We ran DFT-r2SCAN on tetragonal zinc tetracyanoplatinate [P4₂/mcm, tetragonal] and found that its mean Bader basin volume (Zn) is 11.6 Å³, its mean Bader basin volume (Pt) is 25.7 Å³, its mean Bader basin volume (C) is 12.2 Å³ and its mean Bader basin volume (N) is 23.1 Å³.
When tetragonal BaHg₂Tl₂ [P4₂/mnm, tetragonal] is calculated with r2SCAN+rVV10, the density is 10.68 g/cm³, the energy above competing phases is -11 meV/atom, the cohesive energy is 2.09 eV/atom and the states at Fermi level is 0.40 per eV per atom.
When orthorhombic Na₂CoGeO₄ [Pmn2₁, orthorhombic] is calculated with r2SCAN+U shifted to the HSE06 gap, the refractive index at long wavelengths is 1.69, the electronic permittivity is 2.86, the refractive index at 589 nm is 1.72, the birefringence at long wavelengths is 0.026, the birefringence at 589 nm is 0.031 and the Abbe number is 31.
When monoclinic MnSbPoO₆ [Cc, monoclinic] is calculated with r2SCAN+U, the electron density of states mass is 2.5 m_e, the effective density of conduction states at 300 K is 9.8e+19 per cm³, the distance to the next conduction band of its spin is 0.25 eV, the distance to the conduction bottom of the other spin is 0.96 eV, the hole mass is 2.8 m_e and the hole density of states mass is 4.0 m_e.
When valence-band holes in rhombohedral Cs₄CaMg₃F₁₂ [R3̄m, rhombohedral] is calculated with r2SCAN with spin–orbit coupling (remark: The holes are so heavy that they may hop rather than move in bands, which the calculation assumes), the highest power factor over relaxation time (300 K) is 5.7 ×10¹⁰ W/(m K² s), the highest power factor over relaxation time (600 K) is 6.1 ×10¹⁰ W/(m K² s) and the highest power factor over relaxation time (900 K) is 6.0 ×10¹⁰ W/(m K² s).
We ran DFT-r2SCAN on cubic RbK₂CrH₆ [Fm3̄m, cubic] and found that its volume is 16.3 Å³/atom.
We ran r2SCAN+rVV10 on orthorhombic CaPtP [Pmc2₁, orthorhombic] and found that its net moment is 0.00 μB/atom.
When rhombohedral MgSiSe₃ [R3̄, rhombohedral] is calculated with DFT (LDA), the energy of formation is -0.60 eV/atom.
When triclinic Zr₂ON₂ [P1, triclinic] is calculated with r2SCAN shifted to the HSE06 gap, the refractive index at long wavelengths is 2.56, the electronic permittivity is 6.57, the refractive index at 589 nm is 2.69, the birefringence at long wavelengths is 0.015, the birefringence at 589 nm is 0.019 and the Abbe number is 16.
When P4/nmm BaZrN2(001) on Pnma YF3(010) is calculated with r2SCAN+rVV10 with HSE06 band edges, the valence offset (film less substrate) is 7.34 eV and the conduction offset (film less substrate) is -0.99 eV.
We ran DFT-HSE06 on triclinic gadolinium oxide [P1̄, triclinic] and found that its calculated least direct gap is 5.47 eV and its calculated band gap with spin-orbit coupling is 5.35 eV. In the lab, Gd2O3 (C2/m) shows an optical gap of 5.1 eV (roughly, at an unstated temperature, by electron energy-loss spectroscopy, on a thinned polycrystal). In the lab, Gd2O3 (Ia-3) shows a band gap of 5.3 eV (approximate).
We ran DFT-r2SCAN on D03 Fe₃Ge and found that its volume is 11.9 Å³/atom. When Fe3Ge (P63/mmc) is measured, the volume is 12.21 Å³/atom (diffraction).
When trigonal BaCa₂MgSi₂O₈ [P3̄, trigonal] (T = 300 K) is calculated with DFT-r2SCAN, the median free path (heat carriers) is 11 nm, the median speed (heat carriers) is 2.8 km/s and the median lifetime (heat carriers) is 4.9 ps.
When monoclinic La₄SnAsSe₂ [P2/m, monoclinic] is calculated with r2SCAN+rVV10, the states at Fermi level with spin-orbit coupling is 0.31 per eV per atom.
When rhombohedral Zr₃NbC₄ [R3̄m, rhombohedral] is calculated with DFT-r2SCAN, the mean Bader basin volume (Zr) is 11.3 Å³, the mean Bader basin volume (Nb) is 11.4 Å³ and the mean Bader basin volume (C) is 13.8 Å³.
We ran DFT-r2SCAN on rhombohedral Ga₅P₄As [R3̄m, rhombohedral] and found that its energy of formation is -0.04 eV/atom.
When a native Al interstitial in α-aluminum fluoride is calculated with DD-RSH-CAM, the transition level above valence band (+3/+1) is 9.28 eV, the transition level below conduction band (+3/+1) is 6.35 eV, the transition level above valence band (+1/0) is 13.19 eV, the transition level below conduction band (+1/0) is 2.45 eV, the transition level above valence band (0/-1) is 13.22 eV and the transition level below conduction band (0/-1) is 2.42 eV.
We ran r2SCAN+U on monoclinic CuP₂TeO₈ [P2₁/m, monoclinic] and found that its energy above hull is 24 meV/atom, its density is 4.18 g/cm³ and its formation energy with spin-orbit coupling is -1.855 eV/atom.
We ran DFT-r2SCAN on trigonal Hf₃VMn₈ [P3m1, trigonal] and found that its field gradient Vzz (V) is -1.56 ×10²¹ V/m², its field gradient's asymmetry (V) is 0.34, its quadrupole coupling size (V) is 1.96 MHz and its highest NQR line (V) is 0.414 MHz.
When tetragonal Sc₂Ti₂MoAl₃ [I4̄m2, tetragonal] is calculated with DFT-PBEsol, the volume is 17.0 Å³/atom.
We ran r2SCAN with spin–orbit coupling on valence-band holes in orthorhombic ZrPdSi [Pnma, orthorhombic] (remark: The undoped crystal's own electrons and holes change the coefficient by 10 μV/K or more up to 10²¹ per cm³ at 300 K, up to 10²¹ at 600 K and up to 10²¹ at 900 K, and the second set's often at heavier doping and lower temperature too. Those values, of which some even have their sign reversed, hang on the overlap, and on giving electrons and holes the same relaxation time. HSE06 gives these bands no gap) and found that its highest power factor over relaxation time (300 K) is 12 ×10¹⁰ W/(m K² s), its highest power factor over relaxation time (600 K) is 17 ×10¹⁰ W/(m K² s) and its highest power factor over relaxation time (900 K) is 11 ×10¹⁰ W/(m K² s).
We ran DFT-r2SCAN on the (110) surface plane of cubic Ba₄CaB₃N₆ [Im3̄m, cubic] (terminated by Ba₂CaBN₂ over 2 N) and found that its work function is 2.56 eV.
When tetragonal Y₂Ni₄CuP₃ [P4̄m2, tetragonal] is calculated with DFT-r2SCAN, the plasma frequency is 3.66 eV, the rms Fermi velocity is 3.97 ×10⁵ m/s, the resistivity times mean free path is 15.7 ×10⁻¹⁶ Ω m², the lowest plasma frequency is 2.46 eV, the highest plasma frequency is 4.13 eV and the resistivity times mean free path along best axis is 12.3 ×10⁻¹⁶ Ω m².
When tetragonal MnZn₂ [I4₁/amd, tetragonal] is calculated with DFT-r2SCAN, the shear modulus is 50.2 GPa, the Young's modulus is 127 GPa, the Poisson ratio is 0.26, the density is 7.39 g/cm³, the hydrostatic bulk modulus is 87.2 GPa and the universal anisotropy index is 1.4.
When Sc4CSe2 [Cmmm] is calculated with DFT-r2SCAN, the bulk modulus is 69 GPa.
We ran DFT-PBEsol on rhombohedral Zn₃InGaS₆ [R3m, rhombohedral] and found that its shear modulus (Hill average) is 26.45 GPa, its Young's modulus (Hill average) is 70.49 GPa, its elastic constant C11 is 116.3 GPa, its elastic constant C12 is 54.47 GPa, its elastic constant C13 is 49.16 GPa and its elastic constant C33 is 96.69 GPa.
We ran r2SCAN+U on Ba2CoRuO6 [C2/m] and found that its volume is 13.3 Å³/atom.
We ran r2SCAN+rVV10 on triclinic C₂₂H₁₈Cl₂N₂Pd [P1̄, triclinic] and found that its elastic constant (C45) is -0.3 GPa, its elastic constant (C46) is 1.9 GPa and its elastic constant (C56) is -0.5 GPa.
When tetragonal Mg₃Au₄In [P4/mmm, tetragonal] is calculated with DFT-r2SCAN, the bulk modulus is 95 GPa.
When monoclinic MgZn₂TeO₆ [C2/c, monoclinic] is calculated with DFT-r2SCAN, the vibrational free energy (50 K) is 71 meV/atom, the vibrational free energy (100 K) is 70 meV/atom, the vibrational free energy (200 K) is 62 meV/atom, the vibrational free energy (298 K) is 47 meV/atom, the vibrational free energy (600 K) is -34 meV/atom and the vibrational free energy (1000 K) is -196 meV/atom.
We ran r2SCAN+rVV10 on BaMg₂Sb₂(101̄1) (P3̄m1) covered by Au(100) (Fm3̄m), fit 3 (remark: this method failed a lab check: work of separation) and found that its work of separation is 1.33 J/m².
We ran optB88-vdW on the (112̄0) surface plane of trigonal FeCoNi₂ [P3̄m1, trigonal] (slab thickness = 7.4 Å) and found that its work function is 4.20 eV.